K3SbO3 (#160) was studied in r2SCAN+rVV10, where its cell volume per atom equals 20.0 Å^3/atom. In experiments on K3SbO3 (P213), the volume is 20.81 Å³/atom (293 K, diffraction).
Within DFT-PBE, Ni3InN (#221) is found to have an electronic DOS in a window of about ±0.2 eV centered on the Fermi energy of 0.356 states/eV per atom.